Simulation summary

Formula  Symmetry  Functional  Remark  Heat of formation [eV/atom]  experimental value
Ga3SiCP2N  Pm  r2SCAN meta-GGA  -  -0.25  -
Ni4Al5  I4/mmm  r2SCAN meta-GGA  -  -0.59  -
tetragonal iron hemiboride  I4/mcm  revPBE  -  -0.30  formation enthalpy = -71.13 kJ/mol, or -0.2457 eV/atom (298 K)
LiRuGa2  Fm-3m  DFT (PBEsol)  -  -0.35  -
Hf2Mn3Ga  R-3m  DFT (PBEsol)  -  -0.34  -
URhGa  P-62m  r2SCAN meta-GGA  -  -0.69  -
C3H20N4O10  Fmm2  SevenNet-l3i5+D3(BJ) (machine-learned potential)  -  -0.92  -
Ba2Co3S5  Cmmm  DFT (PBEsol)  not the ground state; doubtful: it relaxed to a cell whose proportions differ from the given one's by over 8%  -0.83  -
zirconium triselenide  P21/m  rev-vdW-DF2  -  -1.09  -
TiTa2Si2N6  R-3m  r2SCAN meta-GGA  -  -1.38  -
K4AuCuP2  C2/m  MACE-MPA-0 (machine-learned potential)  -  -0.43  -
alpha-potassium hydrogen fluoride  I4/mcm  revTPSS  -  -2.16  formation enthalpy = -927.8 kJ/mol (298.15 K, evaluated thermochemical table)